DFT results

AM05 run on Pb3SnTe4 in P4/mmm, No. 123 finished: hole mass (harmonic mean over directions) = 0.070 m_e
PBEsol run on AlB2-type MgB2 in P6/mmm, at 5 GPa finished: resistivity times mean free path, ρλ (in the basal plane) = 8.137 10⁻¹⁶ Ω m², resistivity times mean free path, ρλ (along c) = 10.18 10⁻¹⁶ Ω m²
MACE-MPA-0 (machine-learned potential) run on NiV2 in Fm-3m, No. 225 finished: energy of formation = 0.45 eV per atom
PBEsol run on RhPtNiAl3 in P4mm, No. 99 finished: lowest optical phonon at the zone centre (negative if imaginary) = 82.13 cm⁻¹, resistivity from phonons at 300 K (in the basal plane) = 13.38 μΩ cm, resistivity from phonons at 300 K (along c) = 13.12 μΩ cm, electron-phonon coupling constant λ = 0.449, electrons' mean free path at 300 K = 15.58 nm
r²SCAN run on Hg2Zn2(SO4)3 in P1, No. 1 finished: energy of formation = -1.34 eV per atom
r²SCAN run on Rb3YP2 in Ibam, No. 72 finished: volume = 37.8 Å³ per atom
r²SCAN run on NaBiTeO6 in P312, No. 149 finished: density = 5.92 g/cm³, energy above competing phases = 84 meV/atom, cohesive energy = 3.69 eV/atom
PBE run on Cu3Au-type Zr3In, (111) facet finished: surface energy = 1.55 J/m²
PET-OMAD-S (machine-learned potential) run on HfMoCP in P3m1, No. 156 finished: lowest optical phonon at the zone centre (negative if imaginary) = 144.1 cm⁻¹
HSE06 run on double perovskite Cs2AgInBr6 finished: calculated least direct gap = 1.28 eV [measured: optical gap = 2.36 eV (powder, diffuse reflectance)]
optB86b-vdW run on PHI2 in P-1, No. 2 finished: energy of formation = -0.05 eV per atom
r²SCAN+rVV10 run on Yb4Sb2O in I4/mmm finished: shear modulus = 40 GPa, Young's modulus = 99 GPa
r²SCAN run on PrAcN2 in Pna21, No. 33 finished: energy of formation = -1.37 eV per atom
r²SCAN run on NiGeAs in Pmn21, No. 31 finished: mismatch between the filled Ni d states and copper's = 0.40 eV
PBEsol run on Tl3SiF7 in P4/mbm, No. 127 finished: energy of formation = -2.45 eV per atom
r²SCAN run on Sr4CoO5 in Pmmn, No. 59 finished: largest atomic moment = 2.32 μB, magnetisation = 0.00 T, lead of parallel spins over the best other order = -39.3 meV per magnetic atom
r²SCAN+rVV10 run on CsCuIn2S4 in P-4m2, No. 115 finished: energy of formation = -0.90 eV per atom
PBEsol run on TiMo in Pm-3m finished: volume = 15.3 Å³ per atom
PBEsol run on rock-salt BaS, external pressure of 1.5 GPa finished: volume = 31.0 Å³ per atom [measured: BaS (Fm-3m) at ambient pressure: volume = 32.58 Å³/atom (diffraction)]
r²SCANh run on berlinite (AlPO4) in P3121, No. 152, external pressure of 15 GPa finished: calculated smallest direct gap = 8.123 eV
r²SCAN run on corderoite (Hg3S2Cl2) finished: energy of formation = -0.54 eV per atom
LDA run on hcp Cd in P63/mmc, No. 194 finished: lowest optical phonon at the zone centre (negative if imaginary) = 44.06 cm⁻¹
r²SCAN+rVV10 run on RaHfBr6 in R-3, No. 148 finished: energy of formation = -1.92 eV per atom
r²SCAN run on RbK2LuV2O8 in P-3m1 finished: density-of-states mass of the electrons = 2.81 mₑ, electron mass in the lightest direction = 1.47 mₑ, electron mass in the heaviest direction = 3.48 mₑ, electrons' distance to the next band at their edge = 0.00 eV, density-of-states mass of the holes = 12.49 mₑ, hole mass in the lightest direction = 4.12 mₑ
r²SCAN run on PrMgZn2 in Fm-3m finished: density = 5.80 g/cm³, energy above competing phases = -30 meV/atom, states at Fermi level = 0.36 per eV per atom
PBEsol run on Sc2Ti3CN4 in R-3m, No. 166 finished: net moment = 0.00 μB per atom
PBEsol run on YScCu2 in Fm-3m, No. 225 finished: calculated band gap = 0.00 eV
r²SCAN run on TiVO3 in R-3, No. 148 finished: density = 4.74 g/cm³, energy above competing phases = -40 meV/atom, cohesive energy = 6.56 eV/atom
r²SCAN run on PrDyO2Te in P4/nmm finished: volume = 20.5 Å³ per atom
PBE run on LiMnPdSn in F-43m, No. 216 finished: largest atomic moment = 3.87 μB, magnetisation = 0.73 T, size of the spin polarisation at Fermi level = 58 %, lead of parallel spins over the best other order = 114 meV per magnetic atom
G₀W₀@r²SCAN (with r²SCAN's spin-orbit coupling added) run on NaBiO2 in C2/c, No. 15 finished: calculated least direct gap by G0W0 with spin-orbit coupling = 2.52 eV, calculated excess of the least direct gap over the band gap by G0W0 with spin-orbit coupling = 0.00 eV
PBEsol run on Ba4Se3O in Pm-3m, No. 221 finished: mean electronic relative permittivity = 5.413, long-wavelength refractive index (mean over directions) = 2.326, birefringence (extraordinary less ordinary index) = 0.000